DFT results

At the hybrid DFT (HSE06) level, 2H-tin(IV) sulfide (P-3m1) shows a calculated smallest direct band-gap energy Eg,dir of 2.74 eV, a calculated band-gap energy (incl. SOC) of 2.32 eV and a calculated lowest direct energy gap with spin–orbit effects of 2.74 eV. Experimentally, it has a smallest direct gap of 2.88 eV (optical measurement) and a band gap of 2.3 eV (hexagonal).
At the hybrid DFT (HSE06) level, Pb3Ti2O7 (I4/mmm) shows a calculated smallest direct band-gap energy Eg,dir of 3.06 eV.
At the hybrid DFT (HSE06) level, CsRbV2Br8 (R-3) shows a calculated smallest direct band-gap energy Eg,dir of 3.24 eV.
According to HSEsol, SnHfO4 (P2/c) has a calculated smallest direct band-gap energy Eg,dir of 5.42 eV, a density of 8.46 g cm⁻³ and an energy above the convex hull of competing phases of 37 meV per atom.
According to hybrid DFT (HSE06), RbCsGeSe3 (C2/m) has a calculated smallest direct band-gap energy Eg,dir of 2.63 eV and a calculated band-gap energy (incl. SOC) of 2.53 eV.
At the hybrid DFT (HSE06) level, Rb2SrNiF6 (Fm-3m) shows a calculated smallest direct band-gap energy Eg,dir of 6.56 eV.
According to HSE06+D3, Al2InN3 (Cmc2_1) has a calculated smallest direct band-gap energy Eg,dir of 3.71 eV, a calculated band-gap energy (incl. SOC) of 3.71 eV, a density of 5.06 g cm⁻³ and an energy above the convex hull of competing phases of 7 meV per atom.
According to hybrid DFT (HSE06), InYTeO6 (P-31c) has a calculated smallest direct band-gap energy Eg,dir of 4.76 eV, a calculated band-gap energy (incl. SOC) of 4.74 eV and a calculated lowest direct energy gap with spin–orbit effects of 4.76 eV.
According to hybrid DFT (HSE06), CoNiGeO4 (Imma) has a calculated smallest direct band-gap energy Eg,dir of 3.28 eV.
According to DFT (r2SCAN), RhNaFr2F6 (Fm-3m) has a calculated smallest direct band-gap energy Eg,dir of 2.51 eV, a calculated band-gap energy (incl. SOC) of 2.41 eV and a calculated lowest direct energy gap with spin–orbit effects of 2.41 eV.
At the hybrid DFT (HSE06) level, lanthanum oxyorthosilicate (La2SiO5) (C2/c) shows a calculated smallest direct band-gap energy Eg,dir of 5.57 eV and a calculated band-gap energy (incl. SOC) of 5.57 eV. As measured, La2SiO5 (P21/c) has an optical gap of 4.94 eV (undoped, indirect-allowed Tauc plot, diffuse reflectance).
At the hybrid DFT (HSE06) level, Sc2(SeO3)3·3H2O (R3c) shows a calculated smallest direct band-gap energy Eg,dir of 6.31 eV and a calculated band-gap energy (incl. SOC) of 6.30 eV.
According to r2SCAN+D3, strontium peroxide (SrO2) (I4/mmm) has a calculated smallest direct band-gap energy Eg,dir of 3.47 eV.
At the hybrid DFT (HSE06) level, TiTl2F6 (R-3m) shows a calculated smallest direct band-gap energy Eg,dir of 5.89 eV, a density of 5.72 g cm⁻³ and an energy above the convex hull of competing phases of 7 meV per atom.
According to hybrid DFT (HSE06), Cu2CrSe4 (P-42m) has a calculated smallest direct band-gap energy Eg,dir of 0.92 eV, a calculated band-gap energy (incl. SOC) of 0.83 eV and a calculated lowest direct energy gap with spin–orbit effects of 0.93 eV.
According to hybrid DFT (HSE06), K2TbPuTe4 (P2/m) (remark: 4f levels left out) has a calculated smallest direct band-gap energy Eg,dir of 1.89 eV.
At the hybrid DFT (HSE06) level, Bi2FeHfO6 (P21/c) shows a calculated smallest direct band-gap energy Eg,dir of 2.95 eV and a calculated band-gap energy (incl. SOC) of 2.31 eV.
According to hybrid DFT (HSE06), AgCeTeS (R-3m) has a calculated smallest direct band-gap energy Eg,dir of 2.64 eV.
At the hybrid DFT (HSE06) level, MgCaSe2 (R-3m) shows a calculated smallest direct band-gap energy Eg,dir of 3.68 eV and a calculated band-gap energy (incl. SOC) of 3.22 eV.
At the hybrid DFT (HSE06) level, MoYO3 (Pnma) shows a calculated smallest direct band-gap energy Eg,dir of 2.70 eV and a density of 6.40 g cm⁻³.
At the hybrid DFT (HSE06) level, Sc4Au3LaO12 (Im-3) shows a calculated smallest direct band-gap energy Eg,dir of 3.63 eV, a calculated band-gap energy (incl. SOC) of 3.49 eV and a calculated lowest direct energy gap with spin–orbit effects of 3.65 eV.
According to hybrid DFT (HSE06), manganese(III) arsenate (MnAsO4) (P2_1/c) has a calculated smallest direct band-gap energy Eg,dir of 2.94 eV.
According to hybrid DFT (HSE06), HfSc2K2S6 (C2/m) has a calculated smallest direct band-gap energy Eg,dir of 3.24 eV, a calculated band-gap energy (incl. SOC) of 2.58 eV and a calculated lowest direct energy gap with spin–orbit effects of 3.24 eV.
At the hybrid DFT (HSE06) level, potassium thiogallate (KGaS2) (C2/c) shows a calculated smallest direct band-gap energy Eg,dir of 3.83 eV and a calculated band-gap energy (incl. SOC) of 3.83 eV.